Simulation summary

Crystal & Symmetry & Case & Method & Remark & Result & experiment \\
\hline
non-crystalline B$_{0.663}$C$_{0.337}$:H (17 at.% H, 2.052 g/cm3) & - & - & r2SCAN+rVV10 & a learned potential made the glass & P 0.2 GPa & - \\
Mg2Co10As3P & C2 & - & DFT (PBEsol) & - & avg. 1NN shell distance (Co site) 2.455 Å & - \\
Be2SnSiP4 & I-4 & - & hybrid DFT (HSE06) & - & total magnetic moment per atom 0.00 Bohr magnetons per atom & - \\
NaBi(IO$_{3}$)$_{4}$ & Cc & - & r2SCAN+rVV10 & - & number of electrons in occupied 6s states per Bi atom 1.9; Bi 6s-band center vs. VBM (occupied states) -7.60 eV; number of electrons in occupied 6p states per Bi atom 1.2; Bi 6p-band center vs. VBM (occupied states) -4.39 eV; number of electrons in occupied 5p states per I atom 2.2; I 5p-band center vs. VBM (occupied states) -5.17 eV & - \\
orthorhombic lead zirconate & - & F on the O site ($\mathrm{F_{O}}$), 4g site at (0.2, 0.9, 0) & r2SCAN with HSE06 band edges & further charges may be stable & E(+1/−1) - E$_{VBM}$ 3.56 eV; E$_{CBM}$ - E(+1/−1) 0.30 eV & - \\
InGaTe$_{3}$Se$_{2}$ & Cm & temperature: 300, bands: hse06, carriers: electrons, doping: 19 & phonons at Γ and the response to a field (r2SCAN) & - & static permittivity entered in the AMSET transport calculation 66.5; effective polar phonon frequency in energy units 16 meV & - \\
La$_{2}$Pd$_{4}$Al$_{3}$Si & P$\bar{4}$m2 & - & DFT (r2SCAN) & - & interband ε$_{2}$ at 0.5 eV 98; interband ε$_{2}$ at 0.75 eV 57; interband ε$_{2}$ at 1 eV 32; interband ε$_{2}$ at 1.25 eV 25; interband ε$_{2}$ at 1.5 eV 17; interband ε$_{2}$ at 2 eV 12 & - \\
Ba2SrMg2In2 & R-3m & - & DFT (r2SCAN) & - & formation energy per atom -0.35 eV per atom & - \\
ZnTiW(PO$_{4}$)$_{3}$ & R3c & - & r2SCAN+U & - & electron effective mass for density of states calculations 17 m0; electron effective density of states (Nc) at 300 K 1.7e+21 cm⁻³; CB1–CB2 separation within the CBM spin channel 0.00 eV; opposite-spin CB edge relative to the overall CB minimum 0.19 eV; m$_{h}$* 5.9 m0; density of states effective mass of holes 6.4 m0 & - \\
tantalum trisulfide & C2/m & - & r2SCAN+rVV10 & - & formation energy per atom -0.96 eV per atom & - \\
SnGeS$_{2}$ & Pmc2$_{1}$ & holes & r2SCAN with spin–orbit coupling & The undoped crystal's own electrons and holes change the coefficient by 10 μV/K or more up to 10¹⁸ per cm³ at 900 K, and the second set's often at heavier doping and lower temperature too. Those values hang on the gap, and on giving electrons and holes the same relaxation time. r2SCAN usually makes a gap too narrow. HSE06 gives these bands a gap of 1.28 eV & absolute Seebeck coefficient S(T = 900 K) at doping level N = 1e+18 cm⁻³ 626 uV/K; absolute Seebeck coefficient S(T = 900 K) at doping level N = 1e+19 cm⁻³ 477 uV/K; absolute Seebeck coefficient S(T = 900 K) at doping level N = 1e+20 cm⁻³ 292 uV/K; absolute Seebeck coefficient S(T = 900 K) at doping level N = 1e+21 cm⁻³ 148 uV/K & - \\
Zr$_{3}$TlIn$_{2}$ & P4/mmm & - & DFT (r2SCAN) & - & D(E$_{F}$) 0.57 per eV per atom & - \\
orthorhombic LaGaO3 & Pnma & interstitial O & r2SCAN with HSE06 band edges & further charges may be stable & E(0/−2) - E$_{VBM}$ 3.03 eV; E$_{CBM}$ - E(0/−2) 2.38 eV & - \\
ZrTiSb & P4/nmm & - & DFT (r2SCAN) & - & computed energy gap 0.00 eV & - \\
W$_{7}$Cr$_{6}$ & R$\bar{3}$m & - & DFT (PBEsol) & - & bulk modulus B 303 GPa & - \\
barium triselenide(001) surface & Cmcm & film thickness 11.7 Å & vdW-DF3-opt1 & - & surface electron affinity (EA) 4.06 eV & - \\
Sr$_{4}$Al$_{2}$Ir$_{2}$SbAsO$_{6}$ & Pc & - & DFT (r2SCAN) & - & total magnetic moment per atom 0.00 Bohr magnetons per atom & - \\
C$_{4}$H$_{8}$N$_{10}$O$_{8}$ & P$\bar{1}$ & - & r2SCAN+rVV10 & - & volume per atom 9.3 Å³/atom & volume 9.79 Å³/atom (296 K, diffraction) \\
Sc5Ni2Sb & I4/mcm & - & DFT (r2SCAN) & - & computed energy gap 0.00 eV & - \\
Y$_{2}$Ir$_{3}$AuGa$_{4}$ & P$\bar{4}$m2 & - & DFT (r2SCAN) & - & volume per atom 18.2 Å³/atom & - \\
strontium orthovanadate & R$\bar{3}$m & conduction-band electrons & HSE06 with spin–orbit coupling & - & absolute Seebeck coefficient S(T = 600 K) at doping level N = 1e+18 cm⁻³ -755 uV/K; absolute Seebeck coefficient S(T = 600 K) at doping level N = 1e+19 cm⁻³ -556 uV/K; absolute Seebeck coefficient S(T = 600 K) at doping level N = 1e+20 cm⁻³ -358 uV/K; absolute Seebeck coefficient S(T = 600 K) at doping level N = 1e+21 cm⁻³ -165 uV/K & - \\
InCl3 & C2/m & - & DD-RSH-CAM with spin-orbit coupling & - & computed minimum direct energy gap less the fundamental gap with the dielectric-dependent range-separated hybrid DD-RSH-CAM 0.06 eV & - \\
CaSn4 & I4/mmm & - & PBEsol+D3 & - & formation energy per atom -0.19 eV per atom & - \\
orthorhombic perovskite PrRuO$_{3}$ & - & - & DFT (r2SCAN) & - & T$_{N}$ (without 4f moments) 72 K; molecular-field ordering temperature without the contribution of the 4f moments 139 K; θ$_{CW}$ without 4f moments 22 K; spin-wave bandwidth 114 meV; maximum spin-wave velocity 18 km/s; lowest magnon velocity 9.0 km/s & - \\